At the TASK level, antifluorite Na2Se (under an applied pressure of 1 GPa) shows a theoretical E_g (direct) of 4.702 eV. At the HSE06@PBE level, the (10-10) surface of PbSi5C6 in P31m (4.8 Å film) shows a theoretical E_g (direct) of 1.254 eV. At the GW (G₀W₀@PBE) level, rock-salt ZnO in Fm-3m shows a theoretical E_g (direct) of 3.417 eV. In experiments on ZnO (hexagonal, P63mc), the band gap is 3.3 eV. According to GW (G₀W₀@PBE), wurtzite AlN in P6_3mc (-2.25% equibiaxial strain in (0001)) has a theoretical E_g (direct) of 6.062 eV. In the lab, unstrained AlN (2H wurtzite, P63mc) shows a band gap of 6.3 eV (direct). At the PBE0@PBE level, zinc-blende ZnS (under an applied pressure of 6 GPa) shows a theoretical E_g (direct) of 4.492 eV. In the lab, ZnS (sphalerite, F-43m) at ambient pressure shows a band gap of 3.67 eV. At the DFT (PBEsol) level, rhombohedral BaAl2B2O7 in R32 shows a theoretical E_g (direct) of 4.763 eV. Experiment gives it an optical gap of 6.19 eV. According to HSE06 hybrid DFT, rhombohedral Mg2TiSiO6 in R3 has a theoretical E_g (direct) of 5.115 eV. According to HSE06@PBE, CuAu-ordered GaAlN2 in P-4m2 has a theoretical E_g (direct) of 4.171 eV. According to HSE06 hybrid DFT, InGa2As3 in I-4m2 has a theoretical E_g (direct) of 0.904 eV. At the DFT-LDA level, Li3VO4 in Pmn21 shows a theoretical E_g (direct) of 4.011 eV. Experimentally, Li3VO4 (Pmn21) has an optical gap of 3.87 eV (single crystal, UV-visible transmission edge). At the HSE03 level, zinc-blende ZnSe in F-43m (+3% equibiaxial strain in (110)) shows a theoretical E_g (direct) of 1.918 eV. As measured, unstrained ZnSe (cubic, F-43m) has a band gap of 2.67 eV (300 K). At the GW (G₀W₀@PBEsol) level, tetragonal GaAl2P2As in I-4m2 shows a theoretical E_g (direct) of 2.447 eV. At the GFN1-xTB (tight binding) level, c-BP (-0.75% strain applied along the [111] axis) shows a theoretical E_g (direct) of 3.122 eV. When BP (F-43m) is measured, the smallest direct gap is 4.25 eV (film, photo- and electroreflectance). At the HSE06@PBE level, a 2D sheet of monoclinic WMoS3Se in Cm (1-layer-thick film) shows a theoretical E_g (direct) of 2.206 eV. At the DFT-LDA level, zinc-blende CuBr shows a theoretical E_g (direct) of 0.444 eV. In the lab, it shows a band gap of 3.08 eV (direct). At the HSEsol level, YNiSb in F-43m (+3.6% biaxial strain in the (001) plane, other dimensions held) shows a theoretical E_g (direct) of 1.228 eV. According to HSE06@PBE, AgNO3 in R-3c (on the lattice of NaNO3) has a theoretical E_g (direct) of 3.309 eV. At the HSE06@PBE level, the (100) face of tetragonal GaNbO4 in I-4m2 (5.7 Å thick layer) shows a theoretical E_g (direct) of 3.930 eV. At the PBE0@PBE level, rhombohedral B2AsSb in R3m (-3% strain applied along the [0001] axis) shows a theoretical E_g (direct) of 2.626 eV. At the r2SCAN meta-GGA level, a 2D sheet of MoS2 (ε_biax = -0.8% in plane) shows a theoretical E_g (direct) of 1.851 eV. At the PBE0@PBE level, rhombohedral MgPbSe2 in R-3m shows a theoretical E_g (direct) of 1.880 eV. At the HSE06+D3(BJ) level, the (0001) face of trigonal SnO2 in P3_121 (6.3 Å thick layer) shows a theoretical E_g (direct) of 3.002 eV. In experiments on bulk SnO2 (P42/mnm), the band gap is 3.6 eV (bulk). According to GW (G₀W₀@PBE), ε-FeSi in P2_13 (under an applied pressure of 8 GPa) (remark: doubtful) has a theoretical E_g (direct) of 0.191 eV. In the lab, FeSi (cubic FeSi (B20), P213) at ambient pressure shows a smallest direct gap of 0.07 eV (single crystal, 7 K, spectroscopic ellipsometry). According to HSE06 hybrid DFT, Cu2O in Pn-3m has a theoretical E_g (direct) of 1.958 eV. Experiment gives it a band gap of 2.17 eV (cuprite, single crystal, 1.2 K, optical absorption).